Calculated properties

r2SCAN+rVV10 run on rutile-type calcium bromide (P42/mnm, no. 136) finished: size of the Br NMR quadrupolar coupling CQ = 79.7 MHz, max. NQR freq. (Br) = 41.3 MHz [lab value: CaBr2 (Pnnm): quadrupole coupling = 75.1 MHz (for Br, for ⁷⁹Br, by solid-state NMR)]
r2SCAN+rVV10 with HSE06 band edges run on monoclinic barium chloroplatinate (BaPtCl6) (C2/c, no. 15), O_Cl, Wyckoff site 8f, x = 0.2, y = 0.49, z = 0.5 finished: free-to-bound emission linewidth at 300 K (hole capture in charge state -1) = 0.48 eV
r2SCAN run on orthorhombic SrCaPt2Ga4 (Amm2, no. 38) finished: dNN(Pt–Ga) = 2.57 Å, dNN(Ca–Pt) = 2.99 Å, dNN(Sr–Pt) = 2.99 Å
r2SCAN+rVV10 shifted to the HSE06 gap run on monoclinic Rb2LiBS3 (C2, no. 5) finished: long-wavelength limit of the optical refractive index n∞ = 1.88, high-frequency dielectric constant ε∞ = 3.54, 589 nm refractive index = 1.94, Δn (long-wavelength limit) = 0.160, optical birefringence at 589 nm = 0.185, Abbe coefficient = 22
r2SCAN run on rhombohedral Li12UN6 (R-3, no. 148) finished: energy above the hull (EAH) = 0.0 meV per atom, atomization energy per atom = 3.55 eV/atom, mass density = 3.36 g/cm3, E_form (SOC) = -0.762 eV/atom
r2SCAN with spin–orbit coupling run on monoclinic Au2SbS2 (C2/m, no. 12), holes (remark: The undoped crystal's own electrons and holes change the coefficient by 10 μV/K or more up to 10¹⁸ per cm³ at 600 K and up to 10¹⁹ at 900 K, and the second set's often at heavier doping and lower temperature too. Those values, of which some even have their sign reversed, hang on the gap, and on giving electrons and holes the same relaxation time. r2SCAN usually makes a gap too narrow. HSE06 gives these bands a gap of 1.18 eV) finished: Seebeck coefficient at 900 K and a carrier concentration of 1e+18 cm⁻³ = -246 μV K⁻¹, Seebeck coefficient at 900 K and a carrier concentration of 1e+19 cm⁻³ = 362 μV K⁻¹, Seebeck coefficient at 900 K and a carrier concentration of 1e+20 cm⁻³ = 347 μV K⁻¹, Seebeck coefficient at 900 K and a carrier concentration of 1e+21 cm⁻³ = 167 μV K⁻¹
r2SCAN run on Ta2Rh2InSb (I-42d) finished: EFG tensor eigenvalue Vzz for Ta = 6.62 ×10²¹ V/m², asymmetry parameter η of the Ta EFG tensor = 0.97, size of the Ta NMR quadrupolar coupling CQ = 507 MHz, max. NQR freq. (Ta) = 97.6 MHz, EFG tensor eigenvalue Vzz for Rh = 3.03 ×10²¹ V/m², asymmetry parameter η of the Rh EFG tensor = 0.89
PBE0 run on monoclinic ZrO2 (P21/c), Sc on Zr's site next to Si on Zr's site (remark: some electrons of Sc_Zr–Si_Zr(-3) may be the host's own; some electrons of Si_Zr(-2) may be the host's own) finished: binding energy of the complex for Sc_Zr′ + Si_Zr′′ → (Sc_Zr-Si_Zr)′′′ (energy released on pairing) = -0.13 eV
r2SCAN+U run on monoclinic BaCo3O6 (C2/m, no. 12) finished: bulk modulus B = 119 GPa
a learned potential, on slabs that it relaxed and DFT didn't run on Sr2GeSe4 (Ama2) finished: weighted surface energy ⟨γ⟩ from the Wulff construction (slabs optimised with an ML potential, not with DFT) = 0.52 J/m2, surface area share of the dominant form in the equilibrium morphology (slabs relaxed by ML potential, not DFT) = 42 %, equilibrium morphology flatness from MLFF-optimised slabs without DFT re-optimisation = 1, Wulff shape elongation (MLIP-relaxed slabs, no DFT relaxation) = 1.19, ECS sphericity from MLFF-relaxed slabs without DFT relaxation = 0.91
r2SCAN run on Sr2Zn4GaSi3 (P-4m2) (remark: metallic, and in good metals electrons carry most of the heat) finished: B/G = 1.94, longitudinal speed of sound = 4.81 km s⁻¹, transverse sound velocity = 2.66 km s⁻¹, Debye sound velocity vD = 2.96 km s⁻¹, θD = 329 K, κL,min = 0.78 W m-1 K-1
r2SCAN run on tetragonal YAgGa3 (I-4m2, no. 119) finished: resistivity–mean free path product along the worst axis = 31.7 ×10⁻¹⁶ Ω m²
r2SCAN run on orthorhombic Ca3Ag3Zn8 (Immm, no. 71) finished: free-carrier plasma frequency = 4.77 eV, Fermi-surface rms average of vF = 6.28 ×10⁵ m/s, ρ·λ = 14.8 ×10⁻¹⁶ Ω m², minimum unscreened plasma frequency = 4.31 eV, plasma frequency along the direction where it is highest = 5.42 eV, resistivity–mean free path product along the best axis = 11.6 ×10⁻¹⁶ Ω m²
PBEsol run on hexagonal MnCo3 (P-6m2, no. 187) (remark: doubtful) finished: lowest ω_opt(Γ) (< 0 if imaginary) = 133.8 cm-1
r2SCAN with spin–orbit coupling run on LaYO3 (Ibca), holes (remark: The holes are so heavy that they may hop rather than move in bands, which the calculation assumes) finished: highest power factor normalised by the relaxation time at 300 K = 6.8 ×10¹⁰ W/(m K² s), highest power factor normalised by the relaxation time at 600 K = 9.0 ×10¹⁰ W/(m K² s), highest power factor normalised by the relaxation time at 900 K = 10 ×10¹⁰ W/(m K² s)
r2SCAN+rVV10 shifted to the HSE06 gap run on triclinic PuSe2I2 (P-1, no. 2) finished: long-wavelength limit of the optical refractive index n∞ = 2.82, high-frequency dielectric constant ε∞ = 7.95, 589 nm refractive index = 2.32, Δn (long-wavelength limit) = 0.344, optical birefringence at 589 nm = 0.393, lowest photon energy with direct absorption coefficient α_dir ≥ 1 μm⁻¹ = 0.96 eV
r2SCAN run on orthorhombic Ba2Ta2O7 (Cmcm, no. 63) finished: high-frequency dielectric constant ε∞ = 4.32, lowest optical phonon frequency ω_opt(Γ) = 20 cm-1, maximum phonon frequency ω_max at Γ (with NAC) = 869 cm-1, average polar-mode frequency ⟨ω⟩ = 24 cm-1
r2SCAN run on orthorhombic InGa2N3 (100) (Cmc21, no. 36), terminated by N over Ga finished: γ_surf = 1.8 J/m2
r2SCAN+U run on cubic Mg3NiO4 (Pm-3m, no. 221) finished: shear modulus = 129 GPa, tensile modulus = 310 GPa
r2SCAN run on PbHClF2 (P21/m) finished: dNN(H–F) = 1.00 Å, dNN(Pb–F) = 2.60 Å, dNN(Pb–Cl) = 2.90 Å
r2SCAN+U run on brownmillerite-type Sr2MnGaO5 finished: density of states effective mass for electrons = 1.6 mₑ, CB effective density of states at 300 K = 5.1e+19 per cm³, separation between the lowest conduction band and the next one of the same spin = 2.08 eV, hole effective mass mp* = 2.5 mₑ, hole DOS mass mdh = 2.5 mₑ, effective density of states in the valence band at 300 K = 1e+20 per cm³
r2SCAN run on trigonal ZnBeSe2 (P3m1, no. 156) finished: energy above the hull (EAH) = 48 meV per atom, atomization energy per atom = 3.43 eV/atom, mass density = 4.83 g/cm3
r2SCAN run on MnNbVSe4 (Cm) finished: theoretical energy band gap = 0.0 eV
r2SCAN+U run on monoclinic Fr2NiFeO4 (P21/m, no. 11) finished: net spin moment = 0.0 μB/atom
r2SCAN run on orthorhombic Li2Cu7Zn3 (Fmmm, no. 69) finished: bulk modulus B = 112 GPa
mBJ run on scheelite-type zirconium germanate finished: electron effective mass m* = 1.77 mₑ
r2SCAN+rVV10 run on Ga(100)/MgBe2N2(0001) (remark: this method failed a lab check: work of separation) finished: work of separation = 0.535 J/m2
r2SCAN run on orthorhombic Sc3RuCu2 (Cmmm, no. 65) finished: lightness (L*) = 71, a* coordinate in CIELAB color space = -2, b* (CIELAB color) = 0.00, chroma in the CIE L*a*b* colour space = 2
r2SCAN, without spin-orbit coupling, over all directions run on orthorhombic Rb2AlH2F3 (Cmmm, no. 65) finished: electron effective mass m* = 1.45 mₑ
r2SCAN+U run on monoclinic ZnGa2VO6 (110) (C2/c, no. 15), terminated by O over O and V finished: V magnetic moment (topmost sites, within atomic spheres) = 0.75 Bohr magnetons
HSE12s run on cubic NiRhAl2 (Fm-3m, no. 225) finished: lowest ω_opt(Γ) (< 0 if imaginary) = 164.4 cm-1
HSE06 run on monoclinic BiScS3 (10-2) (P21/m, no. 11), terminated by S (out of ScS) over BiS, Sc (out of ScS) and S, from the bulk band edges finished: surface ionization potential = 6.3 eV